{"formula": "Ba1 N3 Nd3 O1", "sg": "P4/mmm", "xc": "HSE06", "remark": "4f levels left out", "calculated E_g (direct) [eV]": 0.74}
{"formula": "c-BN", "case": "pressurized to 5 GPa", "lab value": "BN (zinc blende, F-43m) at ambient pressure: bulk modulus 400 GPa (300 K)", "xc": "PET-OMAD-S (machine-learned potential)", "incompressibility [GPa]": 384}
{"formula": "Ga5 Ge1 P3 S1", "sg": "C2221", "xc": "r²SCAN", "crystal density [g/cm³]": 4.33, "energy above the convex hull of competing phases [meV per atom]": 12, "cohesive energy per atom [eV/atom]": 3.58}
{"formula": "Pd6Bi3Sb", "sg": "Pmm2", "xc": "r²SCAN", "total magnetic moment per atom [μ_B/atom]": 0.0}
{"formula": "Ge1 Sb2 Te4", "sg": "R-3m", "xc": "r²SCAN", "DOS within ~0.4 eV of E_F [states/eV per atom]": 0.432}
{"formula": "Cl6 Mg1 Te1", "sg": "R-3", "xc": "r2SCAN+rVV10", "atomic volume [Å³ per atom]": 26}
{"formula": "Ag1 Fe3 O6", "sg": "R3", "xc": "r²SCAN", "atomic volume [Å³ per atom]": 10}
{"formula": "Cr1 Mn2 Te3", "sg": "P6322", "xc": "r2SCAN+rVV10", "E_f [eV/atom]": -0.5}
{"formula": "La4Y2OsCd2", "sg": "Immm", "xc": "r²SCAN", "crystal density [g/cm³]": 6.91, "cohesive energy per atom [eV/atom]": 4.03, "N(E_F) [per eV per atom]": 1.105}
{"formula": "Hf1 Ni1 O3", "sg": "R-3", "xc": "r2SCAN+U", "crystal density [g/cm³]": 8.37, "energy above the convex hull of competing phases [meV per atom]": 112}
{"formula": "rock-salt ThN", "sg": "Fm-3m", "lab value": "volume 17.07 Å³/atom (diffraction)", "xc": "r²SCAN", "atomic volume [Å³ per atom]": 17}
{"formula": "tetragonal AgI", "sg": "P4/nmm", "case": "2D sheet, number of layers: 1", "xc": "PBE+D4", "cleaving energy [J/m^2]": 0.3}
{"formula": "Ba2CdWO6", "sg": "R-3", "xc": "HSE06", "total magnetic moment per atom [μ_B/atom]": 0.0}
{"formula": "B1 Li3 O3", "sg": "P63/m", "case": "start: r²SCAN", "xc": "GW (G0W0 from r2SCAN)", "calculated band-gap energy [eV]": 7.6}
{"formula": "Ba3 Hf1 O9 Zr2", "sg": "Cmmm", "case": "biaxially strained by -3% in the (001) plane", "xc": "GGA-PBEsol", "average electron effective mass [m_0]": 0.45}
{"formula": "Ba1 Br1 H3 Na2", "sg": "I4mm", "xc": "r²SCAN", "crystal density [g/cm³]": 3.12, "energy above the convex hull of competing phases [meV per atom]": 86, "cohesive energy per atom [eV/atom]": 2.59}